smithsonite (ZnCO3) (R-3c): theory against experiment

### Entropy at 300 K
| source | value | notes |
|---|---|---|
| PET-OMAD-S (machine-learned potential) | 81.55 J/(K mol ZnCO3) | calculated |
| DFT-PBEsol | 80.85 J/(K mol ZnCO3) | calculated |
| measured | 82.4 J/(mol K) | standard entropy, 298.15 K |
| measured | 82.4 J/(mol K) | standard entropy, 298.15 K, evaluated table of thermochemical data |
| measured | 82.43 J/(mol K) | standard entropy, 298 K |
| measured | 81.2 J/(mol K) | standard entropy, smithsonite, 298.15 K, low-temperature heat capacity |

### Bulk modulus
| source | value | notes |
|---|---|---|
| optB86b-vdW | 128 GPa | calculated |
| rev-vdW-DF2, Reuss's bound, as under hydrostatic pressure | 119 GPa | calculated |
| HSEsol, Reuss's bound, as under hydrostatic pressure | 135 GPa | calculated |
| LDA, Reuss's bound, as under hydrostatic pressure | 144 GPa | calculated |
| DFT (LDA) | 150 GPa | calculated |
| PET-OMat, Reuss's bound at 300 K, on a structure that the potential relaxed and DFT didn't | 95.9 GPa | calculated |
| vdW-DF2, Reuss's bound, as under hydrostatic pressure | 104 GPa | calculated |
| DFT (r2SCAN) | 136 GPa | calculated |
| hybrid DFT (HSE06) | 128 GPa | calculated |
| PET-MAD, Reuss's bound at 300 K, on a structure that the potential relaxed and DFT didn't | 116 GPa | calculated |
| RPBE, Reuss's bound, as under hydrostatic pressure | 94 GPa | calculated |
| PET-OMAD-S (machine-learned potential) | 126.8 GPa | calculated |
| PBE0 | 129 GPa | calculated |
| DFT-PBEsol | 131.3 GPa | calculated |
| measured | 124 GPa | - |

### Lattice constant c
| source | value | notes |
|---|---|---|
| MS2 | 14.94 Å | calculated |
| DFT (r2SCAN) | 14.96 Å | calculated |
| vdW-DF-cx | 14.89 Å | calculated |
| hybrid DFT (HSE06) | 15.11 Å | calculated |
| AM05 | 15 Å | calculated |
| DFT-PBE | 15.26 Å | calculated |
| DFT-PBEsol | 14.88 Å | calculated |
| HSE06+D3 | 14.95 Å | calculated |
| PBE0 | 15.1 Å | calculated |
| revPBE+D3 | 15.07 Å | calculated |
| B3LYP | 15.28 Å | calculated |
| revTPSS | 15.03 Å | calculated |
| r²SCAN+D4 | 14.88 Å | calculated |
| DFT (LDA) | 14.55 Å | calculated |
| measured | 15.02 Å | smithsonite |
| measured | 14.98 Å | G0_1 type |
| measured | 14.99 Å | smithsonite |
| measured | 15.026 Å | smithsonite |

### Static dielectric constant
| source | value | notes |
|---|---|---|
| DFT-PBE | 10.85 | calculated |
| r²SCAN+D3(BJ)-ATM | 9.492 | calculated |
| hybrid DFT (HSE06) | 10 | calculated |
| DFT-PBEsol | 10.01 | calculated |
| DFT (r2SCAN) | 9.655 | calculated |
| PBE+U | 11.1 | calculated |
| measured | 9.58 | powder, coaxial line at 900 MHz |
| measured | 9.5 | smithsonite |

### Volume
| source | value | notes |
|---|---|---|
| vdW-DF3-opt2 | 9.43 Å³/atom | calculated |
| hybrid DFT (HSE06) | 9.47 Å³/atom | calculated |
| PBE0 | 9.45 Å³/atom | calculated |
| PET-MAD-S 1.6 (machine-learned potential) | 9.338 Å³/atom | calculated |
| r²SCAN+D3 | 9.26 Å³/atom | calculated |
| vdW-DF2 | 10.17 Å³/atom | calculated |
| DFT-PBEsol | 9.337 Å³/atom | calculated |
| DFT (LDA) | 9.028 Å³/atom | calculated |
| MACE-MPA-0 (a learned potential that was trained on PBE), at its own relaxed structure and not DFT's | 9.87 Å³/atom | calculated |
| AM05 | 9.386 Å³/atom | calculated |
| DFT-PBE | 9.802 Å³/atom | calculated |
| DFT (r2SCAN) | 9.34 Å³/atom | calculated |
| SevenNet-l3i5+D3(BJ) (machine-learned potential) | 9.597 Å³/atom | calculated |
| optB86b-vdW | 9.46 Å³/atom | calculated |
| measured | 9.39 Å³/atom | diffraction |

### Thermal expansion at 300 K
| source | value | notes |
|---|---|---|
| DFT-PBEsol | 10.87 10⁻⁶/K | calculated |
| PET-OMAD-S (machine-learned potential) | 9.637 10⁻⁶/K | calculated |
| measured | 23.51 10⁻⁶/K | calcite type, along c, 298 K |
| measured | 9.07 10⁻⁶/K | calcite type, in the basal plane, 298 K |